DFT results

* ScHf$_{2}$Zr (space group No. 160): r2SCAN states at the Fermi level per eV per atom of its element (Sc 3d) 1.12, states at the Fermi level per eV per atom of its element (Hf 5d) 1.08, states at the Fermi level per eV per atom of its element (Zr 4d) 0.96
* stibnite Sb2S3 (space group Pnma): r²SCAN+D3(BJ) hole mass (harmonic mean over directions) 0.640 m_e
* barium metavanadate (space group No. 162), electrons: r²SCAN with spin–orbit coupling Seebeck coefficient at 600 K (doping 1e+18 per cm³) -750 μV/K, Seebeck coefficient at 600 K (doping 1e+19 per cm³) -551 μV/K, Seebeck coefficient at 600 K (doping 1e+20 per cm³) -353 μV/K, Seebeck coefficient at 600 K (doping 1e+21 per cm³) -157 μV/K
* Lu$_{2}$Co(SO$_{4}$)$_{2}$(TeO$_{3}$)$_{2}$ (space group No. 2): r²SCAN+U (remark: without LO-TO splitting) highest zone-center phonon frequency 1151 cm-1
* La$_{2}$Rh$_{4}$PdSn$_{3}$ (space group No. 115): r2SCAN nearest neighbours (Rh–Sn) 2.59 Å, nearest neighbours (Rh–Pd) 2.85 Å, nearest neighbours (La–Rh) 3.02 Å
* LaTa$_{2}$O$_{5}$N (space group No. 7): r2SCAN volume 13 Å³/atom
* Y$_{2}$NiSb (space group No. 62): r2SCAN states at the Fermi level 0.76 per eV per atom
* Ta$_{1-x}$V$_{x}$ (x = 0.75) (space group No. 229), random alloy: r2SCAN formation energy 0.0 eV/atom
* orthorhombic lanthanum tantalate, point defect V$_{\mathrm{O}}$, 4a site at (0, 0.09, 0.58): HSE06 (remark: further charges may be stable; The perfect crystal gains by a distortion that a defect or a carrier set off in the larger supercell, so it is probably unstable at 0 K, and these numbers are for the undistorted form) zero phonon line (hole capture at charge +1) 4.09 eV, relaxation energy (hole capture at charge +1) 1.24 eV, mean phonon energy (hole capture at charge +1) 55 meV, lower bound on the Huang Rhys factor (hole capture at charge +1) 22.4, classical barrier to nonradiative capture (hole capture at charge +1) 1.64 eV, emission peak if radiative (hole capture at charge +1) 2.85 eV
* ZrIrCuSn (space group No. 216), 193Ir Mössbauer spectrum: r2SCAN isomer shift against Ir metal (Ir) 0.38 mm/s, quadrupole splitting (Ir) 0.00 mm/s
* lead(II) oxide (space group No. 129): r²SCAN+D3(BJ) volume 20 Å³/atom; vs experimental value: volume = 19.64 Å³/atom (diffraction)
* SrCoRuP$_{2}$ (space group No. 119): r2SCAN nearest neighbours (Co–P) 2.26 Å, nearest neighbours (Ru–P) 2.26 Å, nearest neighbours (Sr–P) 3.24 Å
* Rb2PbO3 (space group Pnma), Cr on Pb's site, in the growth that favours it most: r²SCAN with HSE06 band edges (remark: further charges may be stable) formation energy with Fermi level at valence band top (charge +1) -0.35 eV, formation energy with Fermi level at valence band top (charge 0) 1.77 eV
* YHfCu2Ga2 (space group P-6m2): r2SCAN nearest neighbours (Cu–Ga) 2.45 Å, nearest neighbours (Hf–Cu) 2.79 Å, nearest neighbours (Y–Ga) 3.08 Å
* GaAlTe$_{3}$ (space group No. 9), electrons: HSE06 with spin–orbit coupling highest power factor over relaxation time (with a coefficient of at least 100 microvolt per K, 300 K) 4.4 ×10¹⁰ W/(m K² s), highest power factor over relaxation time (with a coefficient of at least 100 microvolt per K, 600 K) 14 ×10¹⁰ W/(m K² s), highest power factor over relaxation time (with a coefficient of at least 100 microvolt per K, 900 K) 31 ×10¹⁰ W/(m K² s)
* Cu$_{4}$CdZnSn$_{2}$S$_{8}$ (space group No. 111), point defect F$_{\mathrm{S}}$, 4n site at (0.26, 0.26, 0.14): HSE06 transition level above valence band (+1/-1) 0.83 eV, transition level below conduction band (+1/-1) 0.31 eV